monoclinic C$_{10}$H$_{16}$BrCuN$_{4}$S$_{2}$ in No. 15 was studied in r2SCAN + spin-orbit coupling, where its spin splitting of the valence band equals 0.00 meV, its valence-band spin-splitting coefficient α equals 0.00 eV Å, its spin splitting of the conduction band equals 0.00 meV and its conduction-band spin-splitting coefficient α equals 0.00 eV Å.
Within r2SCAN, tetragonal intermetallic YPt$_{3}$Ga$_{4}$ in No. 123 is found to have a N(E$_{F}$) including spin-orbit coupling of 0.47 per eV per atom.
Within revPBE, β-FeSe in No. 129 (remark: in its own antiferromagnetic order) is found to have a magnetic moment of 0.00 μB per atom.
Within r2SCAN+rVV10, the (110) surface of CuZn2GaTe4 in I-42m (ending in CuGaTe2 over Zn2Te2, from the bulk band edges) is found to have a surface electron affinity χ of 3.80 eV.
rhombohedral nickel gallium sulfide Ni$_{3}$Ga$_{2}$S$_{2}$ in No. 166 was studied in r2SCAN, where its average Ni Bader charge equals 0.09 e, its average Ga Bader charge equals 0.57 e and its average S Bader charge equals -0.70 e.
tetragonal cesium strontium protactinium oxide Cs$_{2}$SrPa$_{2}$O$_{7}$ in No. 139 was studied in r2SCAN, where its E_above_hull equals 0.0 meV per atom, its cohesion energy equals 6.25 eV atom⁻¹, its calculated density equals 6.66 g/cm^3 and its formation energy per atom including spin-orbit coupling equals -3.287 eV atom⁻¹.
Within r2SCAN, orthorhombic intermetallic Nb$_{4}$W$_{3}$Mo in No. 47 is found to have a d$_{NN}$(Nb–Mo) of 2.78 Å and a d$_{NN}$(Nb–W) of 2.79 Å.
Within HSE06 + spin-orbit coupling, n-type carriers in triclinic bismuth copper molybdenum oxide BiCuMo$_{2}$O$_{8}$ in No. 1 is found to have a largest ratio of power factor to scattering time at 300 K of 22 ×10¹⁰ W/(m K² s), a largest ratio of power factor to scattering time at 600 K of 38 ×10¹⁰ W/(m K² s) and a largest ratio of power factor to scattering time at 900 K of 40 ×10¹⁰ W/(m K² s).
rhombohedral intermetallic Co$_{4}$NiCu$_{3}$ in No. 166 was studied in EAM (force field), where its lowest zone-center optical phonon frequency (negative if imaginary) equals 122.1 cm-1.
Within HSE06, BeGa2SiN4 in I-4 is found to have a computed direct gap E$_{g}$^dir of 4.70 eV.
RuRh3Zn2 in P4/mmm was studied in r2SCAN, where its bulk modulus K equals 224 GPa.
A Ni-on-Pd substitution (NiPd) in rhombohedral intermetallic SrMgPdAg in No. 160 (site fraction 1/8) was studied in MACE-MPA-0 (machine-learned potential), where its energy of substitution equals 1.35 eV.
Within r2SCAN+U+rVV10, tetragonal sodium vanadium iodide Na$_{2}$VI$_{4}$ in No. 141 is found to have a bulk modulus K of 18 GPa.
TiCo5Ga4 in P4/mmm was studied in r2SCAN, where its main component V$_{zz}$ of the EFG tensor at Ti equals 2.57 ×10²¹ V/m², its asymmetry parameter of the electric field gradient at Ti equals 0.00, its magnitude of the Ti quadrupole coupling constant equals 15.3 MHz and its highest Ti NQR frequency equals 3.29 MHz.
monoclinic KCaSiO$_{4}$H in No. 4 was studied in r2SCAN, where its 2p-projected electron count per O site in the occupied bands equals 5.2 and its centroid of the occupied O 2p PDOS (E$_{VBM}$ = 0) equals -2.11 eV.
Within r2SCAN, cubic potassium manganese chloride KMnCl$_{3}$ in No. 221 (at 1 GPa) is found to have an atomic volume of 24.3 Å^3/atom.
Within r2SCAN+rVV10, corrected for spin-orbit coupling, SbSeI in Pnma is found to have an E$_{f}$ of -0.35 eV atom⁻¹. Experiment gives SbSeI (Pnma) a formation enthalpy of -77.31 kJ/mol (powder, 298 K, electromotive force).
orthorhombic intermetallic LaNi$_{2}$Zn$_{5}$ in No. 71 was studied in r2SCAN, where its stiffness matrix element C$_{44}$ equals 25.1 GPa, its stiffness matrix element C$_{55}$ equals 15.5 GPa and its stiffness matrix element C$_{66}$ equals 50.5 GPa.
trigonal potassium copper magnesium chloride K$_{3}$Cu$_{2}$MgCl$_{9}$ in No. 164 was studied in r2SCAN, where its m$_{h}$ (∥ ab) equals 1.6 m_e and its hole effective mass along the c axis equals 1.4 m_e.
Within PET-OMat-S (machine-learned potential), tetragonal Au$_{2}$Pd$_{4}$MnMgN$_{2}$ in No. 139 (remark: not the ground state) is found to have a bulk modulus K of 148 GPa.
Within r2SCAN, tetragonal intermetallic NiPdPt$_{4}$ in No. 123 is found to have a stiffness matrix element C$_{11}$ of 396 GPa, a stiffness matrix element C$_{12}$ of 146 GPa, a stiffness matrix element C$_{13}$ of 199 GPa, a stiffness matrix element C$_{33}$ of 303 GPa, a stiffness matrix element C$_{44}$ of 92.5 GPa and a stiffness matrix element C$_{66}$ of 56.9 GPa.
Within r2SCAN, La4Ag3Zn in P4/mmm is found to have an atomic volume of 27.4 Å^3/atom.
Within r2SCAN, trigonal zinc indium telluride Zn$_{7}$In$_{2}$Te$_{9}$ in No. 156 is found to have a decomposition energy (negative if stable) of 37 meV per atom and a D(E$_{F}$) of 0.07 per eV per atom.
Within r2SCAN+U, monoclinic barium scandium molybdenum oxide Ba$_{3}$ScMo$_{2}$O$_{9}$ in No. 8 is found to have an E_above_hull of 0.0 meV per atom and a calculated density of 6.39 g/cm^3.